First-principles data

r2SCAN+rVV10 gives the CaAl2Si2-type Cd2BaAs2(10-12) surface (P-3m1) (top layer As, then Cd) a shift of the outer As atoms toward the vacuum, relative to the slab midplane of -0.01 angstrom.

DFT-r2SCAN predicts that chalcopyrite MgSiN2 has an elastic constant C11 of 327 GPa, an elastic constant C12 of 98.1 GPa, an elastic constant C13 of 162 GPa, an elastic constant C33 of 213 GPa, an elastic constant C44 of 182 GPa and an elastic constant C66 of 122 GPa.

DFT-HSE06 predicts that Zn3Cd2S2Te3 (R3m) (+0.8% (0001) biaxial strain) has a calculated E_gap of 1.01 eV.

DFT-PBEsol predicts that In2Ni4Ir2BC (I4/mmm) has a bulk elastic modulus of 219 GPa.

G0W0 from HSE06 gives GaDy4SbS9 (Aea2) (r²SCAN-relaxed geometry) (remark: 4f levels left out) a calculated E_gap of 3.67 eV. As measured, it has a band gap of 2.58 eV (orthorhombic).

DFT-r2SCAN predicts that Pt5AlP (platinum aluminum phosphide) (P4/mmm) has an ωp of 3.0 eV, a Fermi-surface rms of the electron group velocity of 0.65 ×10⁶ m/s, a logarithmic moment ωln of the Eliashberg function of 10 meV, an Allen–Dynes root-mean-square phonon frequency ω2 of 18 meV, an electron-phonon coupling constant λ times mean square phonon energy of 47 meV² and a phonon energy ħω where cumulative λ(ω) reaches λ/2 of 9.4 meV.

r2SCAN+rVV10 predicts that LiTl2AcCl6 (lithium thallium actinium chloride) (P2_1/c) has an average atomic basin volume of lithium from Bader analysis of 3.8 Å3, an average atomic basin volume of thallium from Bader analysis of 31.4 Å3, an average atomic basin volume of actinium from Bader analysis of 23.9 Å3 and an average atomic basin volume of chlorine from Bader analysis of 32.7 Å3.

DFT-HSE06 predicts that PbHg2ZnSe4 (lead mercury zinc selenide) (R3m) has a calculated E_gap of 0.87 eV.

DFT-r2SCAN predicts that Tutton salt Tl2Mg(SeO4)2·6H2O has an effective mass of electrons of 1.20 mₑ.

r2SCAN+D3(BJ) gives CdMg3S3Se (Pmm2) a lowest zone-centre optic mode frequency (negative when imaginary) of 57.02 cm⁻¹, a mean high-frequency relative permittivity of 4.260 and a direction-averaged n(0) of 2.064.

DFT-HSE06 predicts that the Rh 3d5/2 level in Sr3ScRhO6 (strontium scandium rhodium oxide) (R-3c) has a core-level binding energy referenced to the VBM of 306.44 eV.

DFT-r2SCAN predicts that the (101) facet of Fe2MnAl intermetallic (I4mm) (top layer a half-occupied layer of Mn, then Fe) has an average surface formation energy of 2.14 J/m^2 and a half the trace of the mean surface stress tensor (tensile positive) of 1.8 N/m.

DFT-r2SCAN predicts that Ca3Al2F12 (calcium aluminum fluoride) (Ia-3d) has a ΔEf of -4.01 eV per atom.

r2SCAN + SOC gives SnCdGeAsP (P1) (remark: The undoped crystal's own electrons and holes change the coefficient by 10 μV/K or more up to 10²⁰ per cm³ at 300 K, up to 10²⁰ at 600 K and up to 10²⁰ at 900 K, and the second set's often at heavier doping and lower temperature too. Those values, of which some even have their sign reversed, hang on the overlap, and on giving electrons and holes the same relaxation time. r2SCAN can close a real gap. HSE06 gives these bands a gap of 0.04 eV) an undoped Seebeck coefficient at 300 K in the density-of-states scattering model of -16 μV/K, an undoped Seebeck coefficient at 600 K in the density-of-states scattering model of -13 μV/K and an undoped Seebeck coefficient at 900 K in the density-of-states scattering model of -10 μV/K.

DFT-r2SCAN gives Mg5Au intermetallic (Cmmm) a DOS at EF of 0.30 per eV per atom.

DFT-r2SCAN predicts that Eu3AlVS7 (europium aluminum vanadium sulfide) (P6_3) has a magnetization of 0.91 T and a spin polarisation P(EF) of 100 %.

strained cells' levels (r2SCAN, without spin-orbit coupling) predicts that LiTaSe2 (lithium tantalum selenide) (R-3m) (temperature: 300, bands: hse06, carriers: holes, doping: 19) has a deformation potential E_def of the valence band of 3.1 eV.

DFT-r2SCAN predicts that Gd3MnGaS7 (gadolinium manganese gallium sulfide) (P6_3) has a bulk elastic modulus of 62 GPa.

DFT-r2SCAN predicts that RhIr2Ga8 intermetallic (C2/m) has an ωp of 3.47 eV, a root-mean-square Fermi velocity of 5.75 ×10⁵ m/s, a ρ0 × λ of 24.8 ×10⁻¹⁶ Ω m², a lowest free-carrier plasma energy of 3.02 eV, a largest principal plasma frequency of 3.81 eV and a resistivity scaling figure of merit ρλ for the best axis of 20.2 ×10⁻¹⁶ Ω m².

B3LYP gives Mn3Si (manganese silicide) (Fm-3m) a ΔEf of 0.02 eV per atom. In experiments on Mn3Si (Fm-3m), the formation enthalpy is -25.6 kcal/mol (298 K).

DFT-r2SCAN predicts that Ti6VSn intermetallic (Amm2) has an absolute local spin moment on V including SOC of 2.29 Bohr magnetons and a total spin magnetic moment with spin-orbit coupling of 1.17 μB per formula unit.

DFT-r2SCAN predicts that Y2Ni2Ge3 (yttrium nickel germanide) (Cmcm) has a DOS at EF of 0.46 per eV per atom.

r2SCAN+U predicts that AcMn2PaO8 (actinium manganese protactinium oxide) (I-4) has a Pa 6d orbital occupancy per atom of 1.5, a Pa 6d-band center vs. VBM (occupied states) of -3.69 eV, a Pa 5f orbital occupancy per atom of 1.4, a Pa 5f-band center vs. VBM (occupied states) of -2.18 eV, an O 2p orbital occupancy per atom of 4.7 and an O 2p-band center vs. VBM (occupied states) of -2.81 eV.

DFT-r2SCAN predicts that YTaSn intermetallic (P4/nmm) has a dip position in the reflection spectrum of 580 nm and a R at the reflectance dip of 47 %.

r2SCAN with HSE06 band edges gives N substituting for Sb in half-Heusler RuTaSb (defect formation energy minimized over growth conditions) (remark: further charges may be stable) a defect formation energy at mid-gap of 6.56 eV.

r2SCAN+rVV10 predicts that RaSrBr4 (radium strontium bromide) (R-3m) has an EFG tensor eigenvalue Vzz for Ra of -1.27 ×10²¹ V/m², a Ra-site field-gradient asymmetry parameter of 0.00, an EFG tensor eigenvalue Vzz for Sr of -0.69 ×10²¹ V/m², a Sr-site field-gradient asymmetry parameter of 0.00, a magnitude of the Sr quadrupole coupling constant of 5.07 MHz and a position of the highest-frequency peak in the strontium NQR spectrum of 0.845 MHz.

r2SCAN+rVV10 with HSE06 band edges predicts that a S antisite on the Hg site in Rb2Hg3S4 (rubidium mercury sulfide) (Ibam) (8g (0, 0.34, 0.25), in the defect's most favourable growth limit) (remark: further charges may be stable; From another starting structure this defect rearranged the whole cell, so a lower form exists, its energies are upper limits, and its levels may be wrong) has a defect formation energy ΔHD,q (q = +2, EF = EV) of -0.85 eV, a defect formation energy ΔHD,q (q = +1, EF = EV) of -0.17 eV and a defect formation energy ΔHD,q (q = 0, EF = EV) of 0.89 eV.

r2SCAN+rVV10 predicts that TiN(100)/Rb2HgO2(001) has a minimum distance across the interface d_min of 1.70 angstrom and an interface dipole of -0.272 eV.

r2SCAN+rVV10 gives non-crystalline SnInWOx (Sn:In:W = 60:20:20) (remark: a learned potential made the glass; this method failed its lab check; its conductivities tend to be low) a κAF at 300 K of 0.700 W m-1 K-1 and a thermal diffusivity (300 K) of 0.294 mm²/s.

DFT-r2SCAN gives Sc4Pd15Sn intermetallic (P4/mmm) an average partial charge on scandium by Bader partitioning of 1.66 e, an average partial charge on palladium by Bader partitioning of -0.50 e and an average partial charge on tin by Bader partitioning of 0.88 e.

DFT-r2SCAN gives As6O13 (P2_1/m) an effective hole mass mh parallel to [101] of 2.0 mₑ, a b-axis hole effective mass of 2.1 mₑ and a hole effective mass at 19° from [10−1] of 41 mₑ.

DFT (LDA) gives ZrGeO4 (I41/a) (+1.6% biaxial strain in the (100) plane) (remark: without LO-TO splitting) a highest-frequency Γ mode without LO–TO splitting of 764 cm⁻¹. In the lab, unstrained ZrGeO4 (I41/a) shows a highest zone-centre phonon of 802 cm⁻¹ (powder, Raman spectroscopy).